ErScWO₆ [P312]; hybrid DFT (HSE06) (remark: 4f levels left out); computed min. direct gap: 5.00 eV
TlGaF₆ [R3̄]; hybrid DFT (HSE06); computed min. direct gap: 5.09 eV
BiInTeSe₂ [P6₃mc], no spin; HSE06+D3; computed min. direct gap: 0.98 eV; ρ: 7.42 g cm⁻³
Li₄SiO₄ [P4̄3n]; hybrid DFT (HSE06); computed min. direct gap: 7.57 eV; ρ: 2.49 g cm⁻³; decomposition energy (negative if stable): 75 meV atom⁻¹; vs experimental value: Li4SiO4 (orthorhombic): density 2.33 g/cm³
K₂MgSiS₄ [I4̄]; HSEsol; computed min. direct gap: 4.79 eV; ρ: 2.14 g cm⁻³; decomposition energy (negative if stable): 45 meV atom⁻¹
Ba₂HfSnO₆ [I4/mmm]; hybrid DFT (HSE06); computed min. direct gap: 5.53 eV
CdCl₂ [Pnnm]; hybrid DFT (HSE06); computed min. direct gap: 4.27 eV; vs experimental value: CdCl2 (R-3m): band gap 6.4 eV (single crystal, near-normal-incidence reflectance)
SnIF [Pnma]; hybrid DFT (HSE06); computed min. direct gap: 3.38 eV
TiSnOF₄ [P4]; hybrid DFT (HSE06); computed min. direct gap: 4.81 eV
2H-WTe₂ [P6₃/mmc]; hybrid DFT (HSE06); computed min. direct gap: 1.43 eV
HgSe [I4₁/acd]; hybrid DFT (HSE06); computed min. direct gap: 1.82 eV; vs experimental value: HgSe (F-43m): band gap 0.0 eV (zero-gap material)
Sm₃TaO₇ [Ama2]; DFT-PBEsol (remark: 4f levels left out); computed min. direct gap: 3.81 eV
cubic K₃Bi; hybrid DFT (HSE06); computed min. direct gap: 0.68 eV
Cs₂PbGeBr₆ [P2₁/m]; r2SCAN+rVV10; computed min. direct gap: 3.42 eV
Na₂(BF₄)(BH₄) [P4̄2m]; hybrid DFT (HSE06); computed min. direct gap: 7.57 eV
CsErS₂ [R3̄m]; hybrid DFT (HSE06) (remark: 4f levels left out); computed min. direct gap: 3.69 eV
Mg₅ZnP₂N₂ [I422]; hybrid DFT (HSE06); computed min. direct gap: 2.10 eV
Bi₂Te₂Se [R3̄m]; HSE06+D3; computed min. direct gap: 0.38 eV; ρ: 8.18 g cm⁻³; decomposition energy (negative if stable): -11 meV atom⁻¹; vs experimental value: band gap 0.28 eV (kawazulite, rhombohedral tetradymite-type, 295 K, infrared transmission), density 7.5 g/cm³ (kawazulite)
orthorhombic perovskite SrZrO₃ [Pnma]; hybrid DFT (HSE06); computed min. direct gap: 5.35 eV
Li₂ZrV₂O₅ [C2/m]; DFT (r2SCAN); computed min. direct gap: 1.55 eV
Rb2As3 [Fmmm]; hybrid DFT (HSE06); computed min. direct gap: 0.94 eV
CsRbF₂ [P4/mmm]; hybrid DFT (HSE06); computed min. direct gap: 8.32 eV
MnF₂ [P3̄m1]; r2SCAN+U; computed min. direct gap: 3.02 eV; vs experimental value: MnF2 (rutile, P42/mnm): band gap 9.0 eV
Cs2Li3Br5 [C2/m]; hybrid DFT (HSE06); computed min. direct gap: 5.70 eV